orthorhombic FeNbO4 (ferric niobate) (No. 33) | HSE06 | calculated energy gap: 3.6 eV; vs experiment: FeNbO4 (alloy, Pbcn): band gap 2.08 eV (photoelectrochemical spectral response)
tetragonal In2 Ru1 (No. 123) | PBEsol+DMFT | calculated energy gap: 0.0 eV
Ca2PdCuP2 (P-6m2), +1% biaxial strain in the (0001) plane | HSE06 | calculated energy gap: 0.0 eV
rhombohedral Br6 In1 Na1 Tl2 (No. 148) | HSE06 | calculated energy gap: 3.3 eV
monoclinic Cs2 Hf1 Te6 Tm2 (No. 12) | r2SCAN+rVV10 (remark: 4f levels left out) | calculated energy gap: 1.1 eV
tetragonal Al1 Co1 Ti1 (No. 107), -0.5% [001] uniaxial strain | HISS | calculated energy gap: 0.0 eV
cubic Ga1 Ni1 Pd1 Rh1 (No. 216) | PBEsol | calculated energy gap: 0.0 eV
hexagonal ordered Cs0.5Rb0.5Se (No. 189) | HSE06 | calculated energy gap: 2.0 eV
triclinic Br4 Li1 Se1 (No. 2) | HSE06 | calculated energy gap: 0.9 eV
trigonal In2 Mg3 S6 (No. 156) | HSE06 | calculated energy gap: 2.1 eV
Heusler Fe2GaV | HSE06 (remark: doubtful) | calculated energy gap: 1.1 eV
trigonal Cd3 Mg3 S4 Se2 (No. 156) | r2SCAN0 | calculated energy gap: 3.4 eV
LaTiPt2Ga (I-4m2) | HSE06 | calculated energy gap: 0.0 eV
monoclinic O8 Sr2 Ti3 (No. 12) | HSE06 | calculated energy gap: 3.4 eV
orthorhombic Na3 O4 Zn2 (No. 58) | r²SCAN | calculated energy gap: 0.0 eV
monoclinic Bi5 La6 Sb1 (No. 12), -1.5% [100] uniaxial strain | r²SCAN | calculated energy gap: 0.0 eV